Computed values

[r2SCAN+SOC] Cr2NiRh6 (Fmmm): spin part of the magnetisation = 0.19 T
[r2SCAN+SOC] rhombohedral CdMn2SnO6 (R3, No. 146): spin part of the magnetisation = 0.81 T
[r2SCAN+SOC] tetragonal V2Ni (P42/mnm, No. 136): spin part of the magnetisation = 0.11 T
[r2SCAN+SOC] tetragonal Co2VGa (P4/mmm, No. 123): spin part of the magnetisation = 0.53 T [measured: Co2VGa (L2_1 Heusler, Fm-3m): saturation moment per atom = 0.48 μB]
[r2SCAN+SOC] tetragonal CoNi4Cu (P4/mmm, No. 123): spin part of the magnetisation = 0.83 T
[r2SCAN+SOC] tetragonal MnCo3 (P4/mmm, No. 123): spin part of the magnetisation = 2.28 T [measured: Co0.75Mn0.25 (alloy, Fm-3m): saturation moment per atom = 0.5 μB (magnetisation)]
[r2SCAN+SOC] hexagonal Ti6FeSb2 (P-62m, No. 189): spin part of the magnetisation = 0.06 T
[r2SCAN+SOC] L12 Ni3Pt (Pm-3m): spin part of the magnetisation = 0.70 T [measured: saturation moment per atom = 0.38 μB (Cu3Au type (L1_2), ordered, annealed, ordered; extrapolated to 0 K)]